Simulation summary

Q: What does HSE06 give for Sc11Nb3O24 (P1)?
A: The computed smallest direct band-gap energy Eg,dir is 4.85 eV and the computed band-gap energy (incl. SOC) is 4.79 eV.

Task: estimate the r2SCAN result for CaLaPd2Zn2 (P-3m1).
Answer: average partial charge on calcium by Bader partitioning 1.39 e, average partial charge on lanthanum by Bader partitioning 1.53 e, average partial charge on palladium by Bader partitioning -1.24 e and average partial charge on zinc by Bader partitioning -0.22 e

Task: estimate the r2SCAN result for double perovskite Ca2InSbO6.
Answer: number of 5s electrons per indium atom in filled states 0.6, occupied In 5s band center relative to the valence band maximum -5.17 eV, number of 5p electrons per indium atom in filled states 0.7, occupied In 5p band center relative to the valence band maximum -2.97 eV, number of 5s electrons per antimony atom in filled states 0.7 and occupied Sb 5s band center relative to the valence band maximum -7.28 eV

Task: estimate the Boltzmann equation in the hybrid HSE06 result for CdNi2O4 (I4_1/amd, tetragonal).
Answer: proportion of lattice thermal conductivity due to interband phonon tunnelling at room temperature (Boltzmann transport, HSE06) 5.00 % and average fractional linewidth Γ/ω at room temperature from the HSE06 phonon BTE 1.60 %

Task: estimate the r2SCAN shifted to the HSE06 gap result for SrPt4As6 (C2/c, monoclinic).
Answer: long-wavelength refractive index 4.41, high-frequency dielectric constant ε∞ 19.4, refractive index n (λ = 589 nm) 4.91, birefringence in the long-wavelength limit 0.209, birefringence (λ = 589 nm) 0.366 and direct absorption edge (α = 1 μm⁻¹) 0.75 eV

Task: estimate the r2SCAN+rVV10 with HSE06 band edges result for Cr substituting for Sc (CrSc) in BaCuScTe2Se (Cmcm, orthorhombic).
Answer: PL FWHM (300 K, hole capture, initial charge -1) 0.32 eV

Q: What does r2SCAN with HSE06 band edges give for Li on Be's site in Zn4BeS5 (I-4m2) (in the growth that favours it most) (remark: further charges may be stable)?
A: The formation energy in the +1 charge state with the Fermi level at the valence band maximum is 1.22 eV, the formation energy in the 0 charge state with the Fermi level at the valence band maximum is 0.96 eV and the formation energy in the -1 charge state with the Fermi level at the valence band maximum is 1.18 eV.

Task: estimate the r2SCAN result for V2Fe3Ge2(10-11) surface (R3m, rhombohedral) (Ge termination above Fe, V, Fe, Ge and Fe).
Answer: vacuum work function 4.47 eV

Q: What does r2SCAN give for Nb5Si3(101) surface (I4/mcm, tetragonal) (Nb termination above Si)?
A: The vacuum work function is 3.94 eV.

Q: What does r2SCAN+rVV10 give for bismuth selenide (0001)/Ag3AsSe3(11-20)?
A: The work per unit area to separate the interface into two free surfaces is 0.299 J m⁻², the shortest distance across the interface is 2.67 Å and the interface dipole (ID) is -0.469 eV.

Task: estimate the r2SCAN result for Ag6InAl2 (C2/c, monoclinic).
Answer: average partial charge on silver by Bader partitioning -0.43 e, average partial charge on indium by Bader partitioning 0.38 e and average partial charge on aluminum by Bader partitioning 1.10 e

Task: estimate the r2SCAN result for Pb4Y3BiO14 (R-3m, rhombohedral).
Answer: average volume of lead atoms by Bader partitioning 14.2 Å3, average volume of yttrium atoms by Bader partitioning 12.9 Å3, average volume of bismuth atoms by Bader partitioning 17.5 Å3 and average volume of oxygen atoms by Bader partitioning 14.0 Å3

Task: estimate the MGGAC result for Mg4Sc5Rh(101) surface (P4/mmm, tetragonal) (9.6 Å thick layer).
Answer: vacuum work function 3.47 eV

Task: estimate the r2SCAN result for AcPdRuO6 (P-31c, trigonal).
Answer: formation energy relative to the convex hull 0.0 meV/atom, cohesive energy Ec 5.13 eV/atom, calculated density 6.96 g cm⁻³ and formation energy per atom including spin-orbit coupling -1.693 eV/atom

Q: What does r2SCAN give for Nb2W (I4/mmm, tetragonal)?
A: The reflectivity at 450 nm is 56 %, the reflectivity at 550 nm is 57 %, the reflectivity at 633 nm is 58 % and the reflectivity at 650 nm is 59 %.

Q: What does r2SCAN give for Mg2NiCu5 (P4/mmm, tetragonal)?
A: The number of 3d electrons per nickel atom in filled states is 9.1, the occupied Ni 3d band center relative to the Fermi level is -1.39 eV, the number of 3d electrons per copper atom in filled states is 9.8 and the occupied Cu 3d band center relative to the Fermi level is -3.13 eV.

Q: What does r2SCAN give for LaZnAl3 (I-4m2, tetragonal) (remark: metallic, and in good metals electrons carry most of the heat)?
A: The electronic thermal conductivity LσT at room temperature (Wiedemann–Franz) is 26 W/(m·K), the B/G is 1.89, the longitudinal speed of sound is 5.25 km/s, the shear-wave speed cs is 2.92 km/s, the mean acoustic wave velocity is 3.26 km/s, the Debye temperature (ΘD) is 353 K and the κL,min is 0.82 W/(m·K).

Q: What does PET-OMat-S (machine-learned potential) give for Tl2HfCl4IBr (Cm, monoclinic) (remark: doubtful: it relaxed to a cell whose proportions differ from the given one's by over 8%)?
A: The formation energy per atom is -1.55 eV/atom.

Q: What does r2SCAN give for TaCo (R-3m, rhombohedral)?
A: The average volume of tantalum atoms by Bader partitioning is 15.1 Å3 and the average volume of cobalt atoms by Bader partitioning is 12.8 Å3.

Task: estimate the PBEsol result for GaAl2B2N5 (Imm2) (at 2 GPa).
Answer: lowest zone-center optical phonon frequency (negative if imaginary) 180.1 1/cm, orientation-averaged phonon thermal conductivity at room temperature 58.70 W/(m·K) and direction-averaged lattice contribution to the thermal conductivity at room temperature with every element isotopically pure 61.26 W/(m·K)

Task: estimate the DD-r2SCANH result for K2Ca2BiAs (P4mm, tetragonal) ((001) in-plane biaxial strain of +0.75%).
Answer: computed minimum direct energy gap 2.238 eV

Task: estimate the r2SCAN result for Bi3MnFeSb3O14 (R-3m) (remark: not the ground state).
Answer: computed bandgap 0.00 eV

Task: estimate the r2SCAN+rVV10 result for GdHIF (R-3m).
Answer: computed bandgap 2.74 eV

Task: estimate the HSE06 result for TiO2-II (Pbcn).
Answer: cell volume per atom 10.1 Å^3/atom
Experiment gives TiO2 (P42/mnm) a volume of 10.41 Å³/atom (diffraction).

Task: estimate the r2SCAN result for the (10-2) surface of stoiberite (Cu5V2O10) (0.5 O (out of 2 O) termination above Cu (out of Cu2O), a half layer of O, Cu, O, a half layer of O, CuO (out of Cu2O), 1.5 O (out of 2 O) and VO).
Answer: surface energy per unit area 0.82 J m⁻²

Q: What does r2SCAN+rVV10 give for melt-quenched amorphous silicon lanthanum oxynitride (La/(Si+La) = 0.39, N/(N+O) = 0.2) (remark: a learned potential made the glass)?
A: The optical dielectric constant is 3.44 and the zero-frequency dielectric constant is 15.1.

Task: estimate the r2SCAN result for Ba2Ni2Ag (Immm, orthorhombic).
Answer: density of states at the Fermi level 0.47 per eV per atom

Q: What does r2SCAN+rVV10 with HSE06 band edges give for cubic zirconia(111) on a magnesium oxide (100) substrate?
A: The hole barrier from ZrO2 into MgO is -0.850 eV and the electron barrier from MgO into ZrO2 is -2.55 eV.

Q: What does r2SCAN+rVV10 give for InGaO3(11-20)/silver bromide (110), lattice match 2?
A: The work per unit area to separate the interface into two free surfaces is 0.930 J m⁻², the shortest distance across the interface is 2.23 Å and the interface dipole (ID) is -1.04 eV.

Q: What does r2SCAN+rVV10 give for C22H20N2O18U2 (P-1)?
A: The minimum H–O interatomic distance is 1.00 Å, the minimum N–H interatomic distance is 1.02 Å, the minimum H–C interatomic distance is 1.08 Å, the minimum C–O interatomic distance is 1.22 Å, the NN C–C separation is 1.38 Å and the minimum U–O interatomic distance is 1.79 Å.

Q: What does r2SCAN+U give for SrCa7Mn7TiO24 (R3m, rhombohedral)?
A: The Ti quadrupolar coupling constant CQ (absolute value) is 0.755 MHz and the highest-frequency Ti NQR line is 0.162 MHz.

Task: estimate the r2SCAN result for YNiAl2(010) surface (Cmcm, orthorhombic) (Y termination above 2 Al).
Answer: tensile surface stress τ averaged over in-plane directions 0.4 N/m